First-principles data

r2SCAN+U predicts that LiCaUF8 in I-4 has a phonon contribution to the entropy (T = 50 K) of 26 J/(mol K), a phonon contribution to the entropy (T = 100 K) of 78 J/(mol K), a phonon contribution to the entropy (T = 200 K) of 186 J/(mol K), a phonon contribution to the entropy (T = 298 K) of 273 J/(mol K), a phonon contribution to the entropy (T = 600 K) of 448 J/(mol K) and a phonon contribution to the entropy (T = 1000 K) of 584 J/(mol K).
r2SCAN+rVV10 gives SnSeS in #12 a phonon contribution to the entropy (T = 50 K) of 12.6 J/(mol K), a phonon contribution to the entropy (T = 100 K) of 35.7 J/(mol K), a phonon contribution to the entropy (T = 200 K) of 74.7 J/(mol K), a phonon contribution to the entropy (T = 298 K) of 101.7 J/(mol K), a phonon contribution to the entropy (T = 600 K) of 152.1 J/(mol K) and a phonon contribution to the entropy (T = 1000 K) of 189.9 J/(mol K).
DFT (r2SCAN) predicts that Dy₃S₂Cl₅ in #62 has a phonon contribution to the entropy (T = 50 K) of 44 J/(mol K), a phonon contribution to the entropy (T = 100 K) of 126 J/(mol K), a phonon contribution to the entropy (T = 200 K) of 259 J/(mol K), a phonon contribution to the entropy (T = 298 K) of 349 J/(mol K), a phonon contribution to the entropy (T = 600 K) of 518 J/(mol K) and a phonon contribution to the entropy (T = 1000 K) of 644 J/(mol K).
DFT (r2SCAN) predicts that CsMgF3 in Pm-3m has a phonon contribution to the entropy (T = 50 K) of 9.5 J/(mol K), a phonon contribution to the entropy (T = 100 K) of 35.5 J/(mol K), a phonon contribution to the entropy (T = 200 K) of 91.0 J/(mol K), a phonon contribution to the entropy (T = 298 K) of 133.5 J/(mol K), a phonon contribution to the entropy (T = 600 K) of 215.5 J/(mol K) and a phonon contribution to the entropy (T = 1000 K) of 278.0 J/(mol K).
r2SCAN+rVV10 gives KAs₄O₆I in #191 a phonon contribution to the entropy (T = 50 K) of 44 J/(mol K), a phonon contribution to the entropy (T = 100 K) of 119 J/(mol K), a phonon contribution to the entropy (T = 200 K) of 235 J/(mol K), a phonon contribution to the entropy (T = 298 K) of 323 J/(mol K), a phonon contribution to the entropy (T = 600 K) of 506 J/(mol K) and a phonon contribution to the entropy (T = 1000 K) of 653 J/(mol K).
DFT (r2SCAN) gives Sr3TiGe2O9 in P-3m1 a phonon contribution to the entropy (T = 50 K) of 14 J/(mol K), a phonon contribution to the entropy (T = 100 K) of 66 J/(mol K), a phonon contribution to the entropy (T = 200 K) of 190 J/(mol K), a phonon contribution to the entropy (T = 298 K) of 298 J/(mol K), a phonon contribution to the entropy (T = 600 K) of 526 J/(mol K) and a phonon contribution to the entropy (T = 1000 K) of 710 J/(mol K).
DFT (r2SCAN) gives SnHg₂SiP₄ in #82 a phonon contribution to the entropy (T = 50 K) of 48.8 J/(mol K), a phonon contribution to the entropy (T = 100 K) of 104.0 J/(mol K), a phonon contribution to the entropy (T = 200 K) of 193.6 J/(mol K), a phonon contribution to the entropy (T = 298 K) of 260.8 J/(mol K), a phonon contribution to the entropy (T = 600 K) of 391.2 J/(mol K) and a phonon contribution to the entropy (T = 1000 K) of 491.2 J/(mol K).
DFT (r2SCAN) gives monoclinic gallium(III) selenide (Ga2Se3) a phonon contribution to the entropy (T = 50 K) of 25.0 J/(mol K), a phonon contribution to the entropy (T = 100 K) of 68.0 J/(mol K), a phonon contribution to the entropy (T = 200 K) of 135.5 J/(mol K), a phonon contribution to the entropy (T = 298 K) of 181.0 J/(mol K), a phonon contribution to the entropy (T = 600 K) of 265.5 J/(mol K) and a phonon contribution to the entropy (T = 1000 K) of 328.5 J/(mol K). Experimentally, Ga2Se3 (cubic zinc blende with disordered cation vacancies, F-43m) has a standard entropy of 183.2 J/(mol K) (powder, 298 K, integration of measured heat capacity).
DFT (r2SCAN) predicts that Ba₂Si₃O₈ (dibarium trisilicate) in #14 has a phonon contribution to the entropy (T = 50 K) of 27 J/(mol K), a phonon contribution to the entropy (T = 100 K) of 81 J/(mol K), a phonon contribution to the entropy (T = 200 K) of 178 J/(mol K), a phonon contribution to the entropy (T = 298 K) of 257 J/(mol K), a phonon contribution to the entropy (T = 600 K) of 436 J/(mol K) and a phonon contribution to the entropy (T = 1000 K) of 586 J/(mol K). As measured, it has a standard entropy of 258.2 J/(mol K) (298 K).
r2SCAN+rVV10 predicts that CuCsO in #63 has a phonon contribution to the entropy (T = 50 K) of 24.3 J/(mol K), a phonon contribution to the entropy (T = 100 K) of 51.6 J/(mol K), a phonon contribution to the entropy (T = 200 K) of 88.2 J/(mol K), a phonon contribution to the entropy (T = 298 K) of 113.1 J/(mol K), a phonon contribution to the entropy (T = 600 K) of 161.7 J/(mol K) and a phonon contribution to the entropy (T = 1000 K) of 198.9 J/(mol K).
r2SCAN+U predicts that DyCrO3 in Pnma has a phonon contribution to the entropy (T = 50 K) of 5.5 J/(mol K), a phonon contribution to the entropy (T = 100 K) of 21.0 J/(mol K), a phonon contribution to the entropy (T = 200 K) of 58.0 J/(mol K), a phonon contribution to the entropy (T = 298 K) of 91.5 J/(mol K), a phonon contribution to the entropy (T = 600 K) of 166.0 J/(mol K) and a phonon contribution to the entropy (T = 1000 K) of 227.0 J/(mol K).
r2SCAN+rVV10 predicts that Ge₅F₁₂ in #14 has a phonon contribution to the entropy (T = 50 K) of 61 J/(mol K), a phonon contribution to the entropy (T = 100 K) of 165 J/(mol K), a phonon contribution to the entropy (T = 200 K) of 343 J/(mol K), a phonon contribution to the entropy (T = 298 K) of 479 J/(mol K), a phonon contribution to the entropy (T = 600 K) of 750 J/(mol K) and a phonon contribution to the entropy (T = 1000 K) of 960 J/(mol K).
r2SCAN+U gives Al₂Fe₃Si₃O₁₂ in #9 a phonon contribution to the entropy (T = 50 K) of 12 J/(mol K), a phonon contribution to the entropy (T = 100 K) of 58 J/(mol K), a phonon contribution to the entropy (T = 200 K) of 180 J/(mol K), a phonon contribution to the entropy (T = 298 K) of 296 J/(mol K), a phonon contribution to the entropy (T = 600 K) of 570 J/(mol K) and a phonon contribution to the entropy (T = 1000 K) of 806 J/(mol K). In the lab, Al2Fe3Si3O12 (almandine, Ia-3d) shows a standard entropy of 339.9 J/(mol K) (298 K).
DFT (r2SCAN) predicts that Ta₂Zn₄O₉ in #165 has a phonon contribution to the entropy (T = 50 K) of 24 J/(mol K), a phonon contribution to the entropy (T = 100 K) of 88 J/(mol K), a phonon contribution to the entropy (T = 200 K) of 218 J/(mol K), a phonon contribution to the entropy (T = 298 K) of 324 J/(mol K), a phonon contribution to the entropy (T = 600 K) of 552 J/(mol K) and a phonon contribution to the entropy (T = 1000 K) of 735 J/(mol K).
DFT (r2SCAN) predicts that ZnZr₅Sb₃ in #193 has a phonon contribution to the entropy (T = 50 K) of 26.1 J/(mol K), a phonon contribution to the entropy (T = 100 K) of 101.7 J/(mol K), a phonon contribution to the entropy (T = 200 K) of 225.9 J/(mol K), a phonon contribution to the entropy (T = 298 K) of 308.7 J/(mol K), a phonon contribution to the entropy (T = 600 K) of 461.7 J/(mol K) and a phonon contribution to the entropy (T = 1000 K) of 575.1 J/(mol K).
DFT (r2SCAN) gives BeZnSe₂ in #122 a phonon contribution to the entropy (T = 50 K) of 11.2 J/(mol K), a phonon contribution to the entropy (T = 100 K) of 36.8 J/(mol K), a phonon contribution to the entropy (T = 200 K) of 81.2 J/(mol K), a phonon contribution to the entropy (T = 298 K) of 114.4 J/(mol K), a phonon contribution to the entropy (T = 600 K) of 179.2 J/(mol K) and a phonon contribution to the entropy (T = 1000 K) of 228.8 J/(mol K).
DFT (r2SCAN) gives BaPtF in R-3m a phonon contribution to the entropy (T = 50 K) of 17.1 J/(mol K), a phonon contribution to the entropy (T = 100 K) of 46.5 J/(mol K), a phonon contribution to the entropy (T = 200 K) of 89.7 J/(mol K), a phonon contribution to the entropy (T = 298 K) of 117.6 J/(mol K), a phonon contribution to the entropy (T = 600 K) of 168.9 J/(mol K) and a phonon contribution to the entropy (T = 1000 K) of 206.7 J/(mol K).
DFT (r2SCAN) gives EuSbO4 in P21/c a phonon contribution to the entropy (T = 50 K) of 7.2 J/(mol K), a phonon contribution to the entropy (T = 100 K) of 28.8 J/(mol K), a phonon contribution to the entropy (T = 200 K) of 76.8 J/(mol K), a phonon contribution to the entropy (T = 298 K) of 118.2 J/(mol K), a phonon contribution to the entropy (T = 600 K) of 208.2 J/(mol K) and a phonon contribution to the entropy (T = 1000 K) of 280.8 J/(mol K).
DFT (r2SCAN) gives Ti₄GaN₃ in #194 a phonon contribution to the entropy (T = 50 K) of 4.8 J/(mol K), a phonon contribution to the entropy (T = 100 K) of 25.6 J/(mol K), a phonon contribution to the entropy (T = 200 K) of 84.0 J/(mol K), a phonon contribution to the entropy (T = 298 K) of 137.6 J/(mol K), a phonon contribution to the entropy (T = 600 K) of 256.8 J/(mol K) and a phonon contribution to the entropy (T = 1000 K) of 354.4 J/(mol K).
r2SCAN+rVV10 gives Au₃K₃As₂ in #166 a phonon contribution to the entropy (T = 50 K) of 79.2 J/(mol K), a phonon contribution to the entropy (T = 100 K) of 173.6 J/(mol K), a phonon contribution to the entropy (T = 200 K) of 296.0 J/(mol K), a phonon contribution to the entropy (T = 298 K) of 372.8 J/(mol K), a phonon contribution to the entropy (T = 600 K) of 509.6 J/(mol K) and a phonon contribution to the entropy (T = 1000 K) of 611.2 J/(mol K).
DFT (r2SCAN) gives Sn₃PtBa in #107 a phonon contribution to the entropy (T = 50 K) of 38.5 J/(mol K), a phonon contribution to the entropy (T = 100 K) of 98.0 J/(mol K), a phonon contribution to the entropy (T = 200 K) of 176.0 J/(mol K), a phonon contribution to the entropy (T = 298 K) of 224.0 J/(mol K), a phonon contribution to the entropy (T = 600 K) of 310.0 J/(mol K) and a phonon contribution to the entropy (T = 1000 K) of 373.5 J/(mol K).
r2SCAN+rVV10 gives trigonal GST (Ge2Sb2Te5) a phonon contribution to the entropy (T = 50 K) of 80.1 J/(mol K), a phonon contribution to the entropy (T = 100 K) of 190.8 J/(mol K), a phonon contribution to the entropy (T = 200 K) of 332.1 J/(mol K), a phonon contribution to the entropy (T = 298 K) of 418.5 J/(mol K), a phonon contribution to the entropy (T = 600 K) of 573.3 J/(mol K) and a phonon contribution to the entropy (T = 1000 K) of 687.6 J/(mol K). As measured, it has a standard entropy of 378.86 J/(mol K) (layered tetradymite-like, 298 K, silver-saturated, extrapolated from 455-505 K, EMF of galvanic cells).
DFT (r2SCAN) predicts that Hf₆N in #162 has a phonon contribution to the entropy (T = 50 K) of 29.4 J/(mol K), a phonon contribution to the entropy (T = 100 K) of 95.2 J/(mol K), a phonon contribution to the entropy (T = 200 K) of 189.0 J/(mol K), a phonon contribution to the entropy (T = 298 K) of 251.3 J/(mol K), a phonon contribution to the entropy (T = 600 K) of 368.2 J/(mol K) and a phonon contribution to the entropy (T = 1000 K) of 456.4 J/(mol K).
r2SCAN+U gives VMg₄O₅ in #87 a phonon contribution to the entropy (T = 50 K) of 2 J/(mol K), a phonon contribution to the entropy (T = 100 K) of 15 J/(mol K), a phonon contribution to the entropy (T = 200 K) of 77 J/(mol K), a phonon contribution to the entropy (T = 298 K) of 142 J/(mol K), a phonon contribution to the entropy (T = 600 K) of 290 J/(mol K) and a phonon contribution to the entropy (T = 1000 K) of 412 J/(mol K).
r2SCAN+rVV10 gives Ba₃As₂O in #55 a phonon contribution to the entropy (T = 50 K) of 43.8 J/(mol K), a phonon contribution to the entropy (T = 100 K) of 108.6 J/(mol K), a phonon contribution to the entropy (T = 200 K) of 195.6 J/(mol K), a phonon contribution to the entropy (T = 298 K) of 252.0 J/(mol K), a phonon contribution to the entropy (T = 600 K) of 354.0 J/(mol K) and a phonon contribution to the entropy (T = 1000 K) of 430.2 J/(mol K).
DFT (r2SCAN) gives AgScTiS4 in Imma a phonon contribution to the entropy (T = 50 K) of 22.4 J/(mol K), a phonon contribution to the entropy (T = 100 K) of 66.5 J/(mol K), a phonon contribution to the entropy (T = 200 K) of 149.1 J/(mol K), a phonon contribution to the entropy (T = 298 K) of 209.3 J/(mol K), a phonon contribution to the entropy (T = 600 K) of 325.5 J/(mol K) and a phonon contribution to the entropy (T = 1000 K) of 413.0 J/(mol K).
DFT (r2SCAN) predicts that α-magnesium hydride (MgH2) in #136 has a phonon contribution to the entropy (T = 50 K) of 0.9 J/(mol K), a phonon contribution to the entropy (T = 100 K) of 6.0 J/(mol K), a phonon contribution to the entropy (T = 200 K) of 18.6 J/(mol K), a phonon contribution to the entropy (T = 298 K) of 30.0 J/(mol K), a phonon contribution to the entropy (T = 600 K) of 61.5 J/(mol K) and a phonon contribution to the entropy (T = 1000 K) of 92.7 J/(mol K). Experimentally, it has a standard entropy of 31.1 J/(mol K) (single crystal, 298 K).
DFT (r2SCAN) predicts that Cs₂SnF₆ (cesium hexafluorostannate) in #164 has a phonon contribution to the entropy (T = 50 K) of 54.0 J/(mol K), a phonon contribution to the entropy (T = 100 K) of 126.0 J/(mol K), a phonon contribution to the entropy (T = 200 K) of 232.2 J/(mol K), a phonon contribution to the entropy (T = 298 K) of 307.8 J/(mol K), a phonon contribution to the entropy (T = 600 K) of 453.6 J/(mol K) and a phonon contribution to the entropy (T = 1000 K) of 565.2 J/(mol K).
r2SCAN+rVV10 gives Pt2Te3 in R-3m a phonon contribution to the entropy (T = 50 K) of 26.5 J/(mol K), a phonon contribution to the entropy (T = 100 K) of 77.5 J/(mol K), a phonon contribution to the entropy (T = 200 K) of 152.0 J/(mol K), a phonon contribution to the entropy (T = 298 K) of 199.0 J/(mol K), a phonon contribution to the entropy (T = 600 K) of 284.5 J/(mol K) and a phonon contribution to the entropy (T = 1000 K) of 348.0 J/(mol K).
DFT (r2SCAN) predicts that BGO (bismuth germanate) (Bi4Ge3O12) has a phonon contribution to the entropy (T = 50 K) of 53 J/(mol K), a phonon contribution to the entropy (T = 100 K) of 150 J/(mol K), a phonon contribution to the entropy (T = 200 K) of 325 J/(mol K), a phonon contribution to the entropy (T = 298 K) of 460 J/(mol K), a phonon contribution to the entropy (T = 600 K) of 745 J/(mol K) and a phonon contribution to the entropy (T = 1000 K) of 977 J/(mol K).
r2SCAN+rVV10 predicts that BaTeS₃ in #62 has a phonon contribution to the entropy (T = 50 K) of 31.0 J/(mol K), a phonon contribution to the entropy (T = 100 K) of 77.0 J/(mol K), a phonon contribution to the entropy (T = 200 K) of 144.0 J/(mol K), a phonon contribution to the entropy (T = 298 K) of 189.0 J/(mol K), a phonon contribution to the entropy (T = 600 K) of 273.5 J/(mol K) and a phonon contribution to the entropy (T = 1000 K) of 336.5 J/(mol K).
r2SCAN+U+rVV10 gives Sn₂FeF₆ in #2 a phonon contribution to the entropy (T = 50 K) of 36.9 J/(mol K), a phonon contribution to the entropy (T = 100 K) of 98.1 J/(mol K), a phonon contribution to the entropy (T = 200 K) of 204.3 J/(mol K), a phonon contribution to the entropy (T = 298 K) of 281.7 J/(mol K), a phonon contribution to the entropy (T = 600 K) of 431.1 J/(mol K) and a phonon contribution to the entropy (T = 1000 K) of 543.6 J/(mol K).